Compound	Symmetry	Method	Result	experiment
InSeBr	R3m	r2SCAN+rVV10	formation energy -0.83 eV/atom	-
fcc Al	-	EAM (force field)	volume per atom 16.4 Å³/atom	volume 16.60 Å³/atom (diffraction)